DFT results

Formula, Space group, observed, Method, Remark, m_spin(Cu) [Bohr magnetons]
orthorhombic LiCuVO4, -, "ordered moment 0.31 μB (orthorhombically distorted inverse spinel, single crystal, for Cu, elastic neutron diffraction)", PBE+U, -, 0.57
BaTm2CuO5, Pnma, -, BLYP, 4f moments left out, 0.53